Computed values

* Ba$_2$CaPt$_4$Sb$_3$ [P-4m2, tetragonal]: r2SCAN+rVV10 cell volume per atom 24 Å³ per atom
* AuGaI$_4$ [I-4, tetragonal]: SOGGA cell volume per atom 36 Å³ per atom
* YS$_2$ [P2$_1$/c, monoclinic]: r2SCAN meta-GGA cell volume per atom 20 Å³ per atom
* gamma-Na$_2$BeF$_4$ [Pnma, orthorhombic]: r2SCAN meta-GGA cell volume per atom 12 Å³ per atom; vs expt.: volume 12.49 Å³/atom (diffraction)
* TlPr(SeO$_3$)$_2$ [C2/c, monoclinic]: r2SCAN meta-GGA cell volume per atom 17 Å³ per atom
* GdAu2Mg [Fm-3m]: PET-OMat-S (machine-learned potential) cell volume per atom 21 Å³ per atom
* Cu$_{15}$Mg$_8$CrO$_{32}$ [C2/m, monoclinic]: r2SCAN+U cell volume per atom 11 Å³ per atom
* HfMnAu$_6$ [C2/m, monoclinic]: HSE06 hybrid DFT cell volume per atom 18 Å³ per atom
* tetragonal BaTiO$_3$ [P4mm, tetragonal]: rigid-ion Morse (force field) (remark: doubtful) cell volume per atom 13 Å³ per atom; vs expt.: volume 12.85 Å³/atom (diffraction)
* InSn$_2$ [Pnnm, orthorhombic]: PET-MAD-S 1.6 (machine-learned potential) cell volume per atom 30 Å³ per atom
* Ti$_5$Nb$_2$ [C2/c, monoclinic]: r2SCAN meta-GGA cell volume per atom 18 Å³ per atom
* Pu$_2$C$_2$Cl [C2/c, monoclinic]: r2SCAN meta-GGA cell volume per atom 18 Å³ per atom
* Al$_2$NP [Pmc2$_1$, orthorhombic]: PET-OMAD-S (machine-learned potential) cell volume per atom 15 Å³ per atom
* Mo$_3$Au$_2$ [I4/mmm, tetragonal]: mBEEF cell volume per atom 16 Å³ per atom
* NpCo$_2$ [R-3m, rhombohedral]: r2SCAN meta-GGA (remark: doubtful: the cells may be in different spin or electronic states, so their differences needn't come from the stated change) cell volume per atom 15 Å³ per atom; vs expt.: NpCo2 (Fd-3m): volume 14.56 Å³/atom (diffraction)
* K$_2$TiWN$_4$ [I-4, tetragonal]: HSE06 hybrid DFT cell volume per atom 17 Å³ per atom